Simulation summary

r²SCAN with HSE06 band edges predicts that antisite mercury on the sulfur sublattice (HgS) in tetragonal BeHgS₂ (I4̄2d) has a (0/-) thermodynamic transition level above the valence band edge of 2.40 eV and a (0/-) thermodynamic transition level below the conduction band edge of 0.10 eV.
Experiment gives MoSrO3 (perovskite, Pm-3m) a density of 6.12 g/cm³ (from unit-cell volume). r²SCAN+U predicts that orthorhombic MoSrO₃ (Ibam) has a ΔE_hull of 0.0 meV per atom and a density of 5.98 g/cc.
r2SCAN meta-GGA gives orthorhombic ZnAg₃La₂ (Pmm2) an elastic stiffness constant C44 of 20.2 GPa, an elastic stiffness constant C55 of 19.9 GPa and an elastic stiffness constant C66 of 20.3 GPa.
r²SCAN+U shifted to the HSE06 gap predicts that monoclinic FeSb₃P₄O₁₆ (Pm) has a refractive index for 589 nm light polarised at an angle of 31° to the a-axis of 1.92, a b-axis refractive index at 589 nm of 2.03 and a refractive index (589 nm, 38° from c) of 2.04.
r2SCAN meta-GGA predicts that trigonal Ta₆CN (P3̄1c) has a density of 15.5 g/cc.
r²SCAN+rVV10 predicts that tetragonal C₁₂H₁₂Ag₂CoN₈ (P4̄2₁c) has a hole eff. mass (c direction) of 32 m₀.
r²SCAN+rVV10 predicts that orthorhombic AgKS (Cmcm) has a compression modulus of 24 GPa.
r2SCAN meta-GGA predicts that orthorhombic Al₃GaY₃ (Imm2) has a magnetization M of 0.13 μ_B/atom.
r²SCAN+rVV10 with HSE06 band edges gives hydrogen at an interstitial site (Hᵢ) in triclinic BaAs₂F₁₂ (P1) (in the growth that favours it most) a ΔHf (EF = E_VBM + Eg/2) of 0.62 eV.
r2SCAN meta-GGA gives Mg2YSi2 (P4/mmm) (+0.8% biaxial strain in the (001) plane) a softest optical mode frequency at q = 0 (negative if unstable) of 141.1 cm-1.
r2SCAN meta-GGA gives triclinic Ca₅Ge₃O₁₁ (P1̄) (at 300 K) a median phonon mean free path for heat conduction of 11 nm, a median speed of heat-carrying phonons of 3.0 km s⁻¹ and a κ-weighted median phonon relaxation time of 3.4 ps.
DFT (PBEsol) gives tetragonal Si₃Ge₂Sn (I4̄m2) a softest optical mode frequency at q = 0 (negative if unstable) of 60.65 cm-1.
r2SCAN meta-GGA gives hexagonal In₃Pd₂Zr₃ (P6̄2m) an unscreened intraband plasma energy of 2.85 eV, a smallest eigenvalue of the unscreened plasma frequency tensor of 2.12 eV, a lowest-energy plasmon of 13.40 eV, a plasmonic quality factor −ε1/ε2 at 633 nm of 0.00, a solar-weighted absorptance of an optically thick sample of 43 % and a luminous transmittance of a 10 nm thick film of 22 %.
r2SCAN meta-GGA gives the (10-2) surface of delta′-SrSiO3 (P21/c) (ending in O (out of SrO) over Sr (out of SrO) and Si) an offset of occupied surface levels above the VB edge of 0.18 eV, a depth of empty surface states below the conduction band minimum of 0.89 eV and an isotropic part of the surface stress tensor (positive for tension) of 1.0 N/m.
r2SCAN meta-GGA predicts that chalcopyrite AlGaP₂ (temperature: 300, grain: 20) has a highest principal lattice thermal conductivity (LTC) at 300 K from an r2SCAN phonon BTE calculation of 46.58 W/m-K, a lattice contribution to the thermal conductivity at 300 K (directional average, single isotope per element, r2SCAN + BTE) of 46.54 W/m-K, a fractional four-phonon contribution to the inverse lifetime of heat-carrying phonons at 300 K from Boltzmann transport theory at the r2SCAN level of 5.7 %, a thermal-conductivity-weighted median phonon mean free path at 300 K from r2SCAN BTE calculations of 835.6 nm, a κ_lat along the a axis at 300 K from the phonon Boltzmann equation in r2SCAN of 45.19 W/m-K and a BTE-calculated b-direction phonon thermal conductivity κph at 300 K in r2SCAN of 45.19 W/m-K.
Experiment gives ZnSiN2 (Pna21) a refractive index of 2.205 (film, at 676.4 nm, along c, TE max guided mode, assumed to be n_z). DFT (PBEsol) gives rhombohedral ZnSiN₂ (R3m) (remark: doubtful) an average high-frequency dielectric constant of 6.145 and a n_avg (long-wavelength limit, mean over directions) of 2.479.
r2SCAN meta-GGA predicts that tetragonal Bi₃Sr₄Rb₃KAs (I4mm) has an E_form of -0.88 eV per atom.
r2SCAN meta-GGA predicts that a-Ni–Au–B–P (44 at.% Ni, 31 at.% Au, 18 at.% B and 7 at.% P) (remark: a learned potential made the glass) has a Kubo-Greenwood resistivity at 300 K of 142 uOhm cm.
r²SCAN+rVV10 predicts that trigonal Zr₂Te₃Se (P3̄m1) has a shear modulus G of 19.7 GPa, an elastic modulus (E) of 47.8 GPa, a Poisson's ratio of 0.21, a density of 5.97 g/cc, a bulk modulus B of 24.9 GPa and a universal elastic anisotropy index of 1.6.
r²SCAN+rVV10 predicts that orthorhombic Ag₃PS₄(010) on a tetragonal ZrO₂(101) substrate has an interfacial work of separation of 0.611 J m⁻², a d_min (film–substrate) of 2.51 Å and an interface dipole potential of 0.228 eV.
r2SCAN meta-GGA predicts that monoclinic Ga₂Cu₂TeS₃ (C2) (remark: signs depend on the cell's orientation) has a linear electrooptic coefficient r43 (electronic only) of 2.09 pm/V, a linear electrooptic coefficient r32 (electronic only) of 2.08 pm/V, a linear electrooptic coefficient r63 (electronic only) of 1.54 pm/V, a linear electrooptic coefficient r52 (electronic only) of 1.55 pm/V, a linear electrooptic coefficient r41 (electronic only) of 1.58 pm/V and a linear electrooptic coefficient r22 (electronic only) of 1.75 pm/V.
r²SCAN+SOC predicts that monoclinic AuAsP₂O₈ (C2/m) has a valence-band spin splitting of 0.00 meV, a coefficient α of the SOC-induced valence-band spin splitting of 0.00 eV Å, a conduction-band spin splitting Δc of 0.00 meV and a k-linear conduction-band spin-splitting coefficient of 0.00 eV Å.
Experimentally, ZrOS (P213) has a volume of 15.40 Å³/atom (diffraction). r2SCAN meta-GGA predicts that tetragonal ZrOS has a mean atomic volume of 13.8 Å^3/atom.
r2SCAN meta-GGA predicts that orthorhombic AuPdSc (Cmcm) has an average QTAIM atomic volume of Sc of 10.4 Å^3, an average QTAIM atomic volume of Pd of 19.4 Å^3 and an average QTAIM atomic volume of Au of 23.5 Å^3.
r²SCAN+rVV10 with HSE06 band edges predicts that the tetragonal CaZnF₄(001)/cubic BaS(100) heterointerface has a valence band offset (CaZnF₄ relative to BaS) of -5.07 eV and a conduction band offset (CaZnF₄ relative to BaS) of -0.32 eV.
r²SCAN+U gives Li3Fe2O6 (C2/m) a Vzz at the Fe nucleus of 0.95 ×10²¹ V/m² and an EFG asymmetry parameter η at the Fe site of 0.20.
r2SCAN meta-GGA predicts that an orthorhombic RhMgLa(001) slab (Pnma) (outermost layer La, subsurface Rh) has an E_vac − EF of 2.73 eV.
r²SCAN+rVV10 with HSE06 band edges predicts that a substitutional germanium impurity at the arsenic site (GeAs) in monoclinic As₂Se₃ (P2₁/c) (site 4e at 0.37 0.2 0.76, in the growth that favours it most) has a ΔHf (EF = E_VBM + Eg/2) of 0.65 eV.
r2SCAN meta-GGA gives hexagonal Ga₅NiSr₂Si (P6₃/mmc) a magnetization M of 0.00 μ_B/atom.
SCAN gives trigonal Cu₂LaSrAs₂ (P3̄m1) a density of states within about 0.2 eV of the Fermi energy of 0.316 states/eV per atom.
r2SCAN meta-GGA gives Hg2O2HBr (Cmmm) a valence-band separation Ev1 − Ev2 of 0.00 eV.
r2SCAN meta-GGA gives monoclinic NaClF₆ (C2/m) a minimum chlorine–fluorine bond distance d_min of 1.79 Å and a minimum sodium–fluorine bond distance d_min of 2.30 Å.